Computed values

compound, symmetry, system, functional, cell volume per atom [Å^3/atom], experiment
CsMg2BiH2, P-3m1, -, r2SCAN+rVV10, 27.5, -
Sr2Ca3Ge3, I4cm, -, r2SCAN, 29.6, -
B1 TiC, -, at a pressure of 9 GPa, PBEsol, 9.6, TiC (Fm-3m) at ambient pressure: volume = 10.13 Å³/atom (diffraction)
MgZnO2, R-3m, -1.6% uniaxial strain parallel to [1-100], PBEsol, 9.5, -
CaMgAsI, P3m1, -, HSE06+D3, 28.3, -
CsNaBaBr4, Pnma, -, HSEsol, 43.6, -
K2MgF4, I4/mmm, -, PET-MAD-S 1.6 (machine-learned potential), 14.7, -
ErPdZn, P-62m, -, PBE, 19.4, -
Sb2Te5O16F8, P-1, -, r2SCAN+rVV10, 11.9, -
HfBr2, Fm-3m, -, MACE-MPA-0 (machine-learned potential), 24.1, -
SiO2, Pna2_1, -, r2SCAN, 17.2, SiO2 (P3121): volume = 12.56 Å³/atom (diffraction)
NO2I, P21/m, -, r2SCAN+D4, 21.1, -